Computed values

According to DFT (r2SCAN), CsMg4SnSb2 (P4/mmm, No. 123) (wavelength: 633, thickness: 10) has a least plasma energy over polarisations of 1.15 eV, a reflectance at 633 nm of 20 %, a plasmonic quality −ε1/ε2 at 633 nm of 0.00, a lightness L* of 57, a redness a* of 1 and a yellowness b* of -18. At the DFT (r2SCAN) level, Hg3GeSeS4 (P1) shows an electron mass in the lightest direction of 0.15 mₑ, an electron mass in the heaviest direction of 0.22 mₑ, a density-of-states mass of the electrons of 0.18 mₑ, an electrons' distance to the next band at their edge of 2.32 eV, an electrons' least distance to the next band, among the states near their edge of 2.17 eV and a hole mass in the lightest direction of 0.54 mₑ. According to HSE06@PBE, Al2Ga6Te3Se3S2 (Pm, No. 6) (at 4.5 GPa) has a theoretical smallest direct gap of 1.240 eV. According to DFT (r2SCAN), RbNaAl2H4 (P21/m, No. 11) has a density of 1.85 g/cm³, an energy above competing phases of 83 meV/atom and a cohesive energy of 2.47 eV/atom. At the HSE06+D3 level, sodium bismuth sulfide (I41/amd, No. 141) shows a theoretical band gap of 1.14 eV. In experiments on NaBiS2 (alloy, Fm-3m), the band gap is 1.4 eV (nanostructure, optical absorption). According to the Bethe-Salpeter equation (on r2SCAN's bands), Cs3H(SH)2 (C2, No. 5) has a binding energy of the lowest singlet exciton by the Bethe-Salpeter equation of 0.964 eV, a height of the first bright exciton above the lowest singlet of 0.000 meV, a separation of the lowest singlet from the first that isn't dark of 0.000 meV, a total oscillator strength of the first bright exciton of 1.17 per nm³, a best-polarised oscillator strength of the first bright exciton of 3.5 per nm³ and a height of the lowest singlet exciton above the lowest triplet of 452.1 meV. According to r2SCAN+rVV10, manganese selenide (P-3m1, No. 164) has a theoretical band gap of 1.74 eV. In experiments on MnSe (NaCl type, Fm-3m), the band gap is 2.5 eV. At the DFT (r2SCAN) level, Ti6CuZn2 (I4/mmm, No. 139) shows a density of 5.63 g/cm³, an energy above competing phases of 2 meV/atom, a cohesive energy of 4.04 eV/atom and a states at Fermi level of 0.79 per eV per atom. According to PBEsol+D3(BJ), dicalcium nitride (R-3m, No. 166) (remark: doubtful: it includes the strain energy of another functional's geometry) has a formation energy of -0.93 eV per atom. According to DFT (r2SCAN), MgHgO2 (R-3m, No. 166) has a theoretical band gap of 2.40 eV. At the G0W0@r2SCAN level, Ca4TiN4 (P-1, No. 2) (start: r²SCAN) shows a least direct gap by G0W0 from r2SCAN of 2.75 eV and an excess of the least direct gap over the band gap by G0W0 from r2SCAN of 0.14 eV. At the DFT (PBE) level, LiVSi2O6 (C2/c, No. 15) shows a bulk modulus of 119 GPa. According to DFT (r2SCAN), 1T-MnSe2 (P-3m1) (remark: the magnetic order is undecided) has a magnetic moment of 1.00 μB per atom. Experimentally, MnSe2 (P-3m1) has a saturation moment per atom of 1.3 μB (monolayer, film, approximate, MBE-grown on GaSe-seeded GaAs). At the hybrid DFT (HSE06) level, Ca2SbBr (R-3m, No. 166) shows a theoretical band gap of 1.54 eV. At the rev-vdW-DF2 level, Pb2OSe (P21/m, No. 11) shows a volume of 25.6 Å³ per atom. At the DFT (PBEsol) level, ScGaN2 (R-3m, No. 166) shows a bulk modulus of 219 GPa.